LiTaOCl₄ [I-4]
functional: r2SCAN+rVV10, harmonic
minimum optical phonon frequency at q = 0 (r2SCAN, imaginary given as negative): -68 cm-1
ω_max(Γ) (r2SCAN, no LO-TO splitting): 424 cm-1
lowest cell-doubling phonon frequency (r2SCAN, negative if imaginary): -62 cm-1
largest imaginary phonon frequency (r2SCAN, given as negative, 0 if none): -68 cm-1
maximum phonon frequency (r2SCAN): 922 cm-1

ScFe3B2 [P6/mmm]
functional: r²SCAN
heat of formation: -0.29 eV atom⁻¹

fluorite-type PtGa₂ [Fm-3m]
functional: r²SCAN
electrical resistivity at 300 K: 10.9 μΩ-cm
lab value: resistivity = 19.05 μΩ cm (single crystal, 293 K, four-probe)

Li₅BiS₄ [R-3m]
functional: r2SCAN+rVV10
density: 3.37 g/cc
atomisation energy per atom: 3.51 eV atom⁻¹
total density of states (TDOS) at EF: 0.047 per eV per atom